hybrid DFT (HSE06) run on NaIrSe2 (R3m) finished: calculated minimum vertical band gap = 1.766 eV
rVV10 run on PtZrS2Se2 (C2/m) (remark: doubtful: the gap is so narrow that the bands may be crossed or inverted) finished: calculated minimum vertical band gap = 0.402 eV
vdW-DF-C09 run on strontium nitride (C2/m), +3% [100] uniaxial strain finished: calculated minimum vertical band gap = 0.663 eV
GW (G0W0 from r2SCAN) run on AlGa2PAs2 (Cm) finished: calculated minimum vertical band gap = 2.435 eV
B3PW91 run on InPOS3 (P1), keeping the GaPOS3 lattice finished: calculated minimum vertical band gap = 4.136 eV
optB86b-vdW run on CdZrSi2O7 (C2) finished: calculated minimum vertical band gap = 3.837 eV
hybrid DFT (HSE06) run on TaLaCa2O6 (R-3) finished: calculated minimum vertical band gap = 5.580 eV, G_Hill = 67.11 GPa, Young's modulus (Voigt–Reuss–Hill average) = 172.7 GPa, elastic stiffness c11 = 252.7 GPa, elastic stiffness c12 = 112.1 GPa, elastic stiffness c13 = 74.19 GPa
DD-RSH-CAM+SOC run on CdRb2F2Cl2 (I4/mmm) finished: calculated minimum vertical band gap = 8.077 eV
LC-ωPBE run on Ga4InP5 (Imm2), keeping the InGa4As5 lattice finished: calculated minimum vertical band gap = 5.919 eV
DFT (PBEsol) run on barium zincate (R-3m), at a pressure of 2 GPa finished: calculated minimum vertical band gap = 3.200 eV
EV93 run on HgBaSe2 (Amm2), +1% [100] uniaxial strain finished: calculated minimum vertical band gap = 1.628 eV; vs measured: unstrained HgBaSe2 (Pmc21): band gap 1.56 eV (optical diffuse reflectance spectroscopy)
hybrid DFT (HSE06) run on SnCa2S3 (P-3m1) finished: calculated minimum vertical band gap = 2.279 eV
DFT (r2SCAN) run on ScAuSnS4 (Imma) finished: calculated minimum vertical band gap = 0.168 eV
hybrid DFT (HSE06) run on lutetium niobate (C2/m), (110) slab, thickness t = 11.3 Å finished: calculated minimum vertical band gap = 5.464 eV
DFT (LDA) run on TlNa2As (P21/m), (010) slab, thickness t = 6.8 Å finished: calculated minimum vertical band gap = 0.786 eV
hybrid DFT (HSE06) run on Cu2InBSe4 (I-4) finished: calculated minimum vertical band gap = 1.754 eV
hybrid DFT (HSE06) run on Pb2RbCsBr6 (Pmn21) finished: calculated minimum vertical band gap = 3.779 eV
hybrid DFT (HSE06) run on indium oxide (Pbca) finished: calculated minimum vertical band gap = 2.619 eV; vs measured: In2O3 (bixbyite, Ia-3): band gap 2.9 eV
DSH run on SnSr4Te5 (I4/mmm) finished: calculated minimum vertical band gap = 1.377 eV
DFT (r2SCAN) run on AlGa2P2Sb (I-4m2) finished: calculated minimum vertical band gap = 0.843 eV
HSE12 run on Sn2Cs2PSb (P3m1) finished: calculated minimum vertical band gap = 0.830 eV
hybrid DFT (HSE06) run on SnSc2ZnN4 (I-4) finished: calculated minimum vertical band gap = 3.830 eV
HSE06+D3 run on C8H12N4 (P-1), +1.2% [001] uniaxial strain finished: calculated minimum vertical band gap = 4.925 eV
hybrid DFT (HSE06) run on MgBeZn3Se5 (Imm2) finished: calculated minimum vertical band gap = 2.898 eV
vdW-DF-cx run on antiperovskite Mg3NAs finished: calculated minimum vertical band gap = 1.643 eV
B1WC run on CsGeBiI6 (P312) finished: calculated minimum vertical band gap = 3.329 eV
BEEF-vdW run on FrAuCu2S2 (C2/m) finished: calculated minimum vertical band gap = 2.185 eV
hybrid DFT (HSE06) run on AgTeO (P1), -2% equibiaxial strain in (001) finished: calculated minimum vertical band gap = 1.803 eV
PBE0-1/3 run on SnMg2Rb4Si (Amm2) finished: calculated minimum vertical band gap = 1.578 eV
HISS run on SrLaAuSTe2 (Cmcm), -1.6% biaxial strain in the (001) plane finished: calculated minimum vertical band gap = 1.726 eV
GW (G0W0 from HSE06) run on B2NP (R3m), +4.5% biaxial strain in the (10-10) plane, other dimensions held finished: calculated minimum vertical band gap = 2.044 eV
hybrid DFT (HSE06) run on Al5PAsSb3 (Imm2) finished: calculated minimum vertical band gap = 1.610 eV